nickel molybdenum selenide (NiMo6Se8) [No. 1] was studied in HSE06 hybrid DFT, where its calculated band gap equals 0.00 eV.
Within r2SCAN meta-GGA, LaCoNi2 intermetallic [No. 166] is found to have a log moment slope with log volume of 0.61 and a hydrostatic bulk modulus of 97.5 GPa.
Within r2SCAN meta-GGA, lithium calcium phosphide (LiCaP) [No. 129] is found to have a calculated band gap of 1.42 eV.
F vacancy in AsSF [P21/m] was studied in r²SCAN+rVV10 with HSE06 band edges (remark: further charges may be stable), where its unpaired electrons (charge +1) equals 0.00, its unpaired electrons (charge 0) equals 1 and its unpaired electrons (charge -1) equals 0.00.
ordered In0.25Ga0.75Sb [No. 8] was studied in PET-OMat-S (machine-learned potential), where its lowest optical phonon at the zone centre (negative if imaginary) equals 34.20 cm⁻¹.
Within r2SCAN meta-GGA, a neutral C vacancy defect (VC) in CeB2C2 [No. 127] (C-rich) is found to have a formation energy of 2.92 eV.
Zn2TiO4 [Fd-3m] was studied in r2SCAN meta-GGA, where its bulk modulus equals 185 GPa. When Zn2TiO4 (alloy, Fd-3m) is measured, the bulk modulus is 162 GPa (synchrotron XRD in a diamond-anvil cell).
AlBAs2 [P-4m2] (+0.75% biaxial strain in the (001) plane) was studied in PET-MAD-S 1.6 (machine-learned potential), where its lowest optical phonon at the zone centre (negative if imaginary) equals 92.02 cm⁻¹.
cesium calcium chloride (Cs2CaCl4) [No. 139] was studied in r²SCAN+D3(BJ), where its formation energy equals -2.59 eV per atom.
strontium indium oxide (Sr2In2O5) [No. 12] was studied in DFT (PBEsol), where its electron effective mass equals 0.26 electron masses.
Zn2P2S7 [C2] was studied in GW (G₀W₀@r²SCAN), where its calculated band gap equals 3.92 eV.
An In vacancy defect (VIn) in ordered AgIn0.5Ga0.5O2 [No. 164] was studied in r²SCAN with HSE06 band edges (remark: further charges may be stable), where its unpaired electrons (charge +1) equals 0.00, its unpaired electrons (charge -2) equals 1 and its unpaired electrons (charge -3) equals 0.00.
Within r2SCAN meta-GGA, the (201) surface of copper(II) oxide (CuO) [No. 131] (outermost layer O, subsurface Cu) is found to have a work function of 5.79 eV. Experiment gives CuO (C2/c) a work function of 5.34 eV (photoemission).
Within r²SCAN+rVV10, amorphous Sr-doped SiO2 (10 cation % Sr) (remark: a learned potential made the glass; this method failed its lab check; its conductivities tend to be low) is found to have a Allen-Feldman thermal conductivity (100 K) of 0.418 W/(m K), a Allen-Feldman thermal conductivity (150 K) of 0.573 W/(m K), a Allen-Feldman thermal conductivity (200 K) of 0.682 W/(m K), a Allen-Feldman thermal conductivity (250 K) of 0.762 W/(m K), a Allen-Feldman thermal conductivity (400 K) of 0.907 W/(m K) and a Allen-Feldman thermal conductivity (500 K) of 0.960 W/(m K).
calcium scandate (CaSc2O4) [No. 12] was studied in r2SCAN meta-GGA, where its volume equals 12.1 Å³ per atom. As measured, CaSc2O4 (Pnma) has a volume of 11.80 Å³/atom (diffraction).
Within r²SCAN+rVV10 shifted to the HSE06 gap, KTlAl2Cl8 [R-3] is found to have a refractive index at long wavelengths of 1.69, an electronic permittivity of 2.85, a refractive index at 589 nm of 1.71, a birefringence at long wavelengths of 0.010, a birefringence at 589 nm of 0.010 and a Abbe number of 42.
samarium chromium boride (SmCrB4) [No. 55] was studied in r2SCAN meta-GGA, where its resistivity times mean free path along worst axis equals 217 ×10⁻¹⁶ Ω m².
Within r²SCAN with HSE06's shift, amorphous Ge24Se40Te36 (remark: a learned potential made the glass) is found to have a refractive index at 1550 nm of 3.087.
The O self-interstitial (O_i) in lithium rhenium oxide (Li5ReO6) [No. 12] was studied in r²SCAN with HSE06 band edges, where its zero phonon line (hole capture at charge 0) equals 2.23 eV, its relaxation energy (hole capture at charge 0) equals 1.13 eV, its mean phonon energy (hole capture at charge 0) equals 75 meV, its lower bound on the Huang Rhys factor (hole capture at charge 0) equals 15.1, its classical barrier to nonradiative capture (hole capture at charge 0) equals 0.26 eV and its emission peak if radiative (hole capture at charge 0) equals 1.09 eV.
Within r2SCAN meta-GGA, Ba3Hf2O5S2 [No. 139] (at 300 K) is found to have a lattice thermal conductivity (a) of 5.9 W/(m K), a lattice thermal conductivity (b) of 5.9 W/(m K) and a lattice thermal conductivity (c) of 2.4 W/(m K).
magnesium titanium vanadium oxide (Mg14TiVO16) [No. 123] was studied in r²SCAN+U shifted to the HSE06 gap, where its refractive index at 589 nm (across c) equals 1.80 and its refractive index at 589 nm (along c) equals 1.83.
Hf2CoAl3 intermetallic [No. 194] was studied in r2SCAN meta-GGA, where its interband ε2 (0.5 eV) equals 48, its interband ε2 (0.75 eV) equals 51, its interband ε2 (1 eV) equals 37, its interband ε2 (1.25 eV) equals 28, its interband ε2 (1.5 eV) equals 24 and its interband ε2 (2 eV) equals 22.
Within r²SCAN with HSE06 band edges, Pd vacancy in half-Heusler YPdBi [F-43m] (in the growth that favours it most) is found to have a formation energy with Fermi level in mid gap of 0.46 eV.
Within r2SCAN meta-GGA, RhRu intermetallic [No. 221] is found to have a density of states within about 0.2 eV of the Fermi level of 1.408 states/eV per atom, a mean Fermi velocity of 4.577 10⁵ m/s, a spin polarisation near the Fermi level of -33.42 % and a largest spin moment on one atom of 1.451 μB.